DFT results

crystal	space group	case	lab value	method	remark	result
(112̄0)-oriented InAlO₃ surface	R3c	5.2 Å slab	-	vdW-DF	-	conduction band minimum below the vacuum level 4.8 eV
YIrC	P213	-	-	linear response in PBEsol	-	total EPC strength 0.50
CsInF₃	Fm3̄m	-	-	HSE06	-	calculated energy band gap 3.9 eV
InGaTe₂	Pm	Cd at the In position (site 1 of 3), dopant: Cd, 16.7%	-	PBEsol	-	lattice parameter a 7.295 Å; unit-cell parameter b 4.222 Å; lattice parameter c 10.39 Å; doped-site bond distance d_avg, averaged over the 6 nearest neighbours 2.987 Å; volume change per atom -0.681 %
Ni3Sn2Te2	R-3m	-	-	PBEsol	-	bulk modulus B0 80 GPa
MgBe₂P₂	P3̄m1	Li interstitial	-	a hydrogen-like model (on r²SCAN's band mass)	a hydrogen-like estimate	donor transition level below the conduction band minimum 0.02 eV; trap depth of the deepest defect level, relative to the nearest band edge 0.02 eV
CuScTe₂	P3m1	-	-	r2SCAN	-	E_form -0.9 eV/atom
Rb2TaSbO6	C2/m	-	-	PBEsol	-	volumetric mass density 5.71 g/cm3
Mo₂CCl₂	P3̄m1	-	-	r²SCAN+D4, averaged at 300 K	-	average effective mass of holes 2.71 mₑ
Zr₂Al₃	Fdd2	-	-	PBEsol with the coupling to phonons	-	Sommerfeld coefficient 8.47 mJ/(mol K²)
CsCl-type ScRu	-	(001)-plane biaxial strain: -1%	unstrained ScRu (Pm-3m): volume = 16.43 Å³/atom (diffraction)	LDA	-	average volume per atom 15 Å3/atom
B1 YAs	-	-	-	PBEsol	-	electrical resistivity at 300 K 20 micro-ohm cm
defect chalcopyrite ZnGa₂S₄	I4̄	-	-	r²SCANh	-	average volume per atom 21 Å3/atom
H3SI	P63mc	-	-	r²SCAN+D4	-	average volume per atom 20 Å3/atom
RuAl	P6̄m2	-	RuAl (Pm-3m): volume = 13.39 Å³/atom (diffraction)	r2SCAN	-	average volume per atom 14 Å3/atom
NbO₂(ClO₂)	P2₁	-	-	r²SCAN+rVV10	-	average volume per atom 14 Å3/atom